Calculated properties

GW (G0W0@r2SCAN) run on InYBa2Se5 (Cmc21, #36) finished: calculated band gap = 2.5 eV [expt.: band gap = 2.31 eV (powder, diffuse reflectance)]
HSEsol run on Pt4NiAu (P4/mmm) finished: calculated band gap = 0.0 eV
DFT-r2SCAN run on IrMgAs (P-62m, #189) finished: calculated band gap = 0.0 eV
mBEEF run on Fe5Cr3 (Cmmm, #65), ε_biax = -1% in the (001) plane (remark: doubtful) finished: calculated band gap = 0.0 eV
r2SCAN+U run on W3TiK2O12 (Pn-3m, #224) finished: calculated band gap = 1.6 eV
DFT-r2SCAN run on Sc4GeAs2Se (P2/m) finished: calculated band gap = 0.0 eV
DFT-r2SCAN run on TeSe2 (P-1) finished: calculated band gap = 0.7 eV
r2SCAN+rVV10 run on C9H15ClN2O3 (P21, #4) finished: calculated band gap = 3.8 eV
DFT-HSE06 run on MnHgCl4 (R-3m, #166) finished: calculated band gap = 3.4 eV
DFT-r2SCAN run on AlTlSi3O8 (P-1, #2) finished: calculated band gap = 5.1 eV
DFT-HSE06 run on Y6Si2SeS3 (C2/m, #12) finished: calculated band gap = 0.0 eV
HSE12s run on Zn4MgSe3Te2 (Cm, #8), ε_biax = -2% in the (001) plane finished: calculated band gap = 2.3 eV
HSE06 with spin-orbit coupling run on AgBiP2Se6 (R-3), on the r2SCAN+rVV10 structure finished: calculated band gap = 1.6 eV [expt.: band gap = 1.4 eV (powder, 295 K, diffuse reflectance)]
DFT-HSE06 run on ZnCaSbH (P3m1, #156) finished: calculated band gap = 1.6 eV
TPSS run on PbSnSe2 (Amm2) finished: calculated band gap = 0.5 eV
DFT-HSE06 run on V4Y3SmO16 (C222, #21) (remark: 4f levels left out) finished: calculated band gap = 4.5 eV